trigonal ordered Hf0.5Ti0.5Fe2 (P-3m1) | r2SCAN | magnetisation: 0.99 T | spin polarisation at Fermi level: -5 %
triclinic Li3Co9O16 (P1) | r2SCAN+U | magnetisation: 0.18 T
orthorhombic La10NiSb5 (Pmc2_1) | r2SCAN+rVV10 | magnetisation: 0.054 T | spin polarisation at Fermi level: -2 %
tetragonal Mg30ZnNiO32 (P4/mmm) | r2SCAN+U | magnetisation: 0.039 T
hexagonal La6In2Ga (P-62m) | r2SCAN | magnetisation: 0.12 T | spin polarisation at Fermi level: 81 %
orthorhombic NaCe(CO3)2 (Pmc2_1) | r2SCAN+U | magnetisation: 0.099 T
tetragonal MnCo3 (I4/mmm) | r2SCAN | magnetisation: 2.26 T | spin polarisation at Fermi level: -52 %; vs observed: Co0.75Mn0.25 (alloy, Fm-3m): saturation moment per atom 0.5 μB (magnetisation)
monoclinic CoNi4Pt3 (C2/m) | r2SCAN | magnetisation: 0.70 T | spin polarisation at Fermi level: -58 %
orthorhombic Y3Ga2Al (Pnma) | r2SCAN | magnetisation: 0.043 T | spin polarisation at Fermi level: 25 %
Y6CoSn2 (Imm2) | r2SCAN | magnetisation: 0.10 T | spin polarisation at Fermi level: 65 %
rhombohedral YSc3Fe8 (R3m) | r2SCAN | magnetisation: 0.89 T | spin polarisation at Fermi level: -53 %
orthorhombic Sr2CrO4Cl (Pbcm) | r2SCAN+U | magnetisation: 0.084 T
tetragonal BaMnCuAs2 (I-4m2) | r2SCAN | magnetisation: 0.42 T | spin polarisation at Fermi level: 100 %
Th3P4-type Ce3S4 | r2SCAN | magnetisation: 0.28 T
tetragonal Ca5Ga3 (I4/mcm) | r2SCAN | magnetisation: 0.009 T | spin polarisation at Fermi level: 12 %
cubic Cu6ScO8I (Fm-3m) | r2SCAN | magnetisation: 0.25 T | spin polarisation at Fermi level: 100 %